Computed values

Formula & Symmetry & System & Theory & V/N [Å^3/atom] & experiment \\
\hline
sodium metabismuthate & Cmcm & - & DFT (r2SCAN) & 13 & NaBiO3 (R-3): volume 14.31 Å³/atom (diffraction) \\
B2 PdCu & Pm-3m & +1% uniaxial strain along [110] & MEAM (force field) & 13 & unstrained PdCu (Pm-3m): volume 13.34 Å³/atom (diffraction) \\
LaNi2B2N & I4/mmm & - & DFT (r2SCAN) & 11 & - \\
Fr6PtS2 & P-3m1 & - & r2SCAN+rVV10 & 46 & - \\
Sr2Mn2O5 & Amm2 & - & r2SCAN+U & 14 & Sr2Mn2O5 (Pbam): volume 12.58 Å³/atom (diffraction) \\
Al2AsP & P-4m2 & 4:4 superlattice & GFN1-xTB (tight binding) & 21 & - \\
chalcopyrite CuInSe2 & I-42d & - & hybrid DFT (HSE06) & 25 & volume 24.29 Å³/atom (diffraction) \\
Co8Ni4P5 & I4/m & - & DFT (PBE) & 11 & - \\
CdZnS2 & P-4m2 & -2.4% isotropic strain within the (001) plane & DFT (PBEsol) & 21 & - \\
NbAsP & Cm & - & DFT (PBEsol) & 17 & - \\
B4 zinc monoxide & - & - & DFT (PBE) & 12 & volume 11.90 Å³/atom (293 K, diffraction) \\
LuCo4B & P6/mmm & NSP calculation & DFT (r2SCAN) & 12 & - \\